DFT results

When Rb3TaO8 in I-42m is calculated with DFT (r2SCAN), the formation energy per atom is -1.6 eV/atom. We ran r2SCAN+U+rVV10 on K3Fe5F15 in Pbam (remark: the magnetic order is undecided) and found that its magnetization M is 0.3 μB per atom. We ran MEAM (force field) on Co3Cu in I4/mmm and found that its V/N is 11 A^3/atom. We ran DFT (r2SCAN) on Pd2Be11 in R3m and found that its V/N is 9 A^3/atom. We ran hybrid DFT (HSE06) on LiCaP7 in P213 and found that its magnetization M is 0.0 μB per atom. We ran DFT (r2SCAN) on K3Cu3P2 in R-3m and found that its pressure dependence of the mean index of refraction d⟨n⟩/dP is 44.55 10⁻³ per GPa, its maximum stress-optic constant C is 105.18 per TPa, its maximum acousto-optical figure of merit n⁶p²/(ρv³) for longitudinal sound waves is 168.66 10⁻¹⁵ s³/kg and its largest Brillouin scattering figure of merit n⁷p²/ρv is 1652.6 10⁻⁹ m² s/kg. We ran HSE06@PBE on Ga3Al4P2As5 in Cm (-3% biaxial strain in the (010) plane, other dimensions held) and found that its computed energy gap is 1.7 eV. We ran rigid-ion Morse (force field) on SnSi3O8 in P2/m (+5.4% shear strain between [010] and [100]) and found that its strain energy per atom is 7.755 meV/atom and its shear stress is 5.394 GPa. When a (11-20)-oriented surface of RuIr in P-6m2 (thickness t = 4.1 Å) is calculated with DFT-PBE, the computed energy gap is 0.0 eV. We ran DFT (r2SCAN) on K2CaZrO4 in C2/m and found that its ρ is 3.77 g cm⁻³, its E_compound − E_competing phases is -14 meV/atom and its crystal binding energy relative to isolated atoms is 5.44 eV/atom. When rock-salt MgS in Fm-3m (+3% shear strain between [110] and [001]) is calculated with GW (G0W0 from PBE), the computed energy gap is 4.0 eV. We ran AM05 on KZnAs in P-6m2 and found that its effective mass of electrons is 0.05 mₑ. When RbK7ZnSn in P3m1 is calculated with PBEsol with the coupling to phonons, the linear specific heat coefficient is 15.65 mJ/(mol K²). When Rb4Ta3SbO12 in R-3m is calculated with DFT (r2SCAN), the computed minimum vertical gap between the valence and conduction bands is 4.05 eV. We ran hybrid DFT (HSE06) on RbCa2InBr6 in P21/m and found that its computed minimum vertical gap between the valence and conduction bands is 4.42 eV. We ran PBE+D3(BJ) on a 2D form of LiInBr2I2 in P2/m (layer number N = 1) and found that its cleavage energy Ecl is 0.2 J/m^2. When sodium magnesium fluoride in I4/mcm is calculated with DFT (r2SCAN), the formation energy per atom is -3.5 eV/atom. When NaMgF3 (Pnma) is measured, the formation enthalpy is -1702 kJ/mol (powder, 298 K, precipitation calorimetry). We ran DFT-PBE on TiWO5 in Pmc21 (+2.25% shear strain between [001] and [010]) (remark: doubtful: the cell may not be fully relaxed) and found that its orientationally averaged effective hole mass (harmonic average) is 1.738 mₑ. When MgO in Fm-3m is calculated with PBE+D4, the V/N is 9 A^3/atom. In experiments on it, the volume is 9.34 Å³/atom (diffraction). When Li3TmCuO4 in Pmm2 is calculated with DFT (r2SCAN), the ρ is 5.42 g cm⁻³, the E_compound − E_competing phases is 86 meV/atom and the DOS at the Fermi level is 0.08 per eV per atom. We ran DFT (r2SCAN) on cubic antiperovskite Ca3SbN and found that its ρ is 3.73 g cm⁻³, its E_compound − E_competing phases is -130 meV/atom and its crystal binding energy relative to isolated atoms is 4.02 eV/atom. We ran DFT (LDA) on sodium yttrium sulfide in R-3m and found that its Hill-averaged shear modulus GH is 34.67 GPa, its aggregate Young's modulus Y (VRH) is 85.52 GPa, its C11 is 119.9 GPa, its C12 is 31.60 GPa and its C13 is 29.22 GPa. We ran r2SCANh on ScInGa2O6 in P-3m1 and found that its computed largest Eg near the Fermi energy is 3.630 eV and its computed energy separation between the highest filled and lowest empty states is 3.630 eV. We ran PET-OMat-S (machine-learned potential) on Sn2Ge3 in Cm and found that its formation energy per atom is 0.0 eV/atom. We ran hybrid DFT (HSE06) on CrMoO3 in R-3 and found that its formation energy per atom is -2.0 eV/atom. We ran DFT (r2SCAN) on Zr2HgS in R-3m and found that its ρ is 8.50 g cm⁻³, its E_compound − E_competing phases is 69 meV/atom, its crystal binding energy relative to isolated atoms is 4.68 eV/atom and its DOS at the Fermi level is 0.49 per eV per atom. When AgNiF6 in P-1 is calculated with r2SCAN+U, the ρ is 4.81 g cm⁻³ and the E_compound − E_competing phases is 33 meV/atom. We ran vdW-DF on HfZrTi2O8 in C222 ((100) biaxial strain, ε = -1%) and found that its strain energy per atom is 1.569 meV/atom and its average in-plane normal stress (+ tensile, − compressive) is -1.839 GPa. When HgZnSTe in Pmm2 ((001) biaxial strain, ε = +1.6%) is calculated with DFT (r2SCAN), the strain energy per atom is 2.190 meV/atom and the average in-plane normal stress (+ tensile, − compressive) is 0.893 GPa. When Cs2SeCl6 in Fm-3m is calculated with r2SCAN+rVV10, the V/N is 29 A^3/atom. As measured, Cs2SeCl6 (Fm-3m) has a volume of 30.00 Å³/atom (diffraction). We ran DFT (r2SCAN) on BaHf2NbN5 in Immm and found that its V/N is 14 A^3/atom. When B2 MgAg in Pm-3m is calculated with DFT-PBEsol, the C44 is 55.70 GPa, the direction-averaged Drude plasma frequency is 8.503 eV, the orientation-averaged ρλ product is 9.139 10⁻¹⁶ Ω m², the Hill-averaged Poisson ratio is 0.315, the polycrystalline longitudinal sound velocity is 4.273 km s⁻¹ and the transverse wave speed cT in a polycrystalline solid is 2.221 km s⁻¹. As measured, MgAg (Pm-3m) has a C44 of 48 GPa (B2, single crystal, 298 K).